Within DD-RSH-CAM, an Al antisite on the Si site in pyrope (Mg₃Al₂Si₃O₁₂) (remark: further charges may be stable) is found to have a charge-state transition level (1-/0) referenced to the VBM of 2.50 eV and a charge-state transition level (1-/0) under the CBM of 6.74 eV. Within MS1, BiNbO₄ in C2/c is found to have a conduction-band effective mass of 1.15 m_0. SrMgIn in Pnma was studied in r²SCAN, where its computed E_g equals 0.00 eV. YGaC₃ in P6/mmm was studied in r²SCAN, where its crystallographic density D_x equals 4.82 g/cm3, its E_compound − E_competing phases equals 49 meV/atom, its cohesion energy equals 6.27 eV/atom and its electronic density of states at the Fermi level N(E_F) equals 0.13 per eV per atom. NbV₃CN₃ in P3m1 was studied in GGA-PBEsol, where its E_f equals -1.02 eV/atom. Hf₂InN in P6₃/mmc was studied in r²SCAN, where its real part of the relative permittivity at 633 nm equals 5.6 and its imaginary relative permittivity (2nk) at 633 nm equals 20. YCo₃ in R3̄m was studied in r²SCAN, where its Y 4d orbital occupancy per atom equals 2.4, its Y 4d-band center vs. E_F (occupied states) equals -2.49 eV, its Co 3d orbital occupancy per atom equals 7.8 and its Co 3d-band center vs. E_F (occupied states) equals -2.51 eV. Rb₂PbF₄ in Pbam was studied in r²SCAN, where its hole mass parallel to the c-axis equals 1.7 m_0, its hole mass along the b-axis equals 19 m_0 and its hole effective mass along the a axis equals 29 m_0. Within vdW-DF-cx, full-Heusler Ni₂HfSn in Fm3̄m is found to have a lattice parameter along the a axis of 6.207 Å. When Ni2HfSn (Fm-3m) is measured, a = 6.24 Å (diffraction). La₂PdCu₄Ga₃ in P4̄m2 was studied in r²SCAN, where its interband part of Im ε(ω) at a photon energy of 3 eV equals 7.8 and its interband part of Im ε(ω) at a photon energy of 5 eV equals 7.0. Holes in MgMoO4·H2O in P-1 was studied in HSE06 + spin-orbit coupling (remark: The holes are so heavy that they may hop rather than move in bands, which the calculation assumes), where its thermopower at 900 K for a doping level of 1e+18 cm⁻³ equals 877 μV/K, its thermopower at 900 K for a doping level of 1e+19 cm⁻³ equals 678 μV/K, its thermopower at 900 K for a doping level of 1e+20 cm⁻³ equals 480 μV/K and its thermopower at 900 K for a doping level of 1e+21 cm⁻³ equals 281 μV/K. Sc3CoPd2Ag3Zn3 in Imm2 was studied in AM05, where its DOS near E_F (about ±0.4 eV) equals 0.612 states/eV per atom, its near-E_F spin polarization equals -5.71 % and its maximum local spin moment equals 0.729 μ_B. brownmillerite Sr₂In₂O₅ (300 K) was studied in r²SCAN, where its phonon thermal conductivity (κ_ph) equals 2.5 W/m-K, its monoisotopic lattice thermal conductivity equals 2.5 W/m-K, its lattice thermal conductivity at a crystallite size of 100 nm equals 1.9 W/m-K, its phonon thermal diffusivity equals 1.1 mm²/s, its volumetric heat capacity at constant volume equals 2.24 MJ/(m³ K) and its heat-capacity-weighted anharmonic linewidth-to-frequency ratio in percent equals 4.0. Zr₂MnCoIr₂Al₂ in P4̄m2 was studied in r²SCAN, where its Ir 5d orbital occupancy per atom equals 8.0, its Ir 5d-band center vs. E_F (occupied states) equals -3.33 eV, its Al 3p orbital occupancy per atom equals 2.5 and its Al 3p-band center vs. E_F (occupied states) equals -3.51 eV. 2H-MoTe₂ was studied in PBEsol+DMFT, where its maximum long-time d-shell magnetic moment in the paramagnetic phase equals 0.072 μ_B and its largest instantaneous d-shell moment m_inst equals 1.785 μ_B. CaMn₂Bi₂ in P2₁/m was studied in r²SCAN, where its Ca RMS displacement per axis at 298 K equals 0.127 Å, its Mn RMS displacement per axis at 298 K equals 0.131 Å and its Bi RMS displacement per axis at 298 K equals 0.120 Å. Within MS1, a Sb substitutional on Ge in Cu₇Ge in Fm3̄m (on 1 of 4 sublattice sites) (remark: doubtful) is found to have a DOS near E_F (about ±0.4 eV) of 0.311 states/eV per atom. Within r²SCAN, a pair made of a Mg substitutional on Si and a vanadium substitutional on Si in 4H-SiC is found to have a pair binding energy (> 0 is attractive) for Mg_Si⁰ + V_Si¹⁺ -> (Mg_Si–V_Si)¹⁺ of 0.49 eV, a pair binding energy (> 0 is attractive) for Mg_Si¹⁻ + V_Si¹⁺ -> (Mg_Si–V_Si)⁰ of 0.86 eV, a pair binding energy (> 0 is attractive) for Mg_Si¹⁻ + V_Si⁰ -> (Mg_Si–V_Si)¹⁻ of 1.41 eV and a pair binding energy (> 0 is attractive) for Mg_Si²⁻ + V_Si⁰ -> (Mg_Si–V_Si)²⁻ of 0.38 eV. HfFeRhIn in P42/mmc was studied in r²SCAN, where its V/N equals 15.7 Å³ per atom. YAu₂Sn₂ in P2₁/m was studied in r²SCAN, where its V/N equals 24.2 Å³ per atom. ScSnTe₃ in P2₁/m was studied in r2SCAN+rVV10, where its ρλ figure of merit along the worst transport axis equals 104 ×10⁻¹⁶ Ω m². Within HSE, a Sn substitutional on Ge (site 1 of 2) in GeS₂ in Fdd2 (on 1 of 12 sublattice sites) is found to have an energy of substitution of 0.04 eV. Nd₆Pd₁₃Zn₄ in Im3̄m was studied in r²SCAN, where its Fermi-level DOS projected onto Nd 5d orbitals (per eV per Nd atom) equals 0.59, its Fermi-level DOS projected onto Pd 4d orbitals (per eV per Pd atom) equals 0.098 and its Fermi-level DOS projected onto Zn 3d orbitals (per eV per Zn atom) equals 0.006. Sc₆ZnGa₅ in Cmmm was studied in r²SCAN, where its electronic DOS at the Fermi energy equals 0.40 per eV per atom.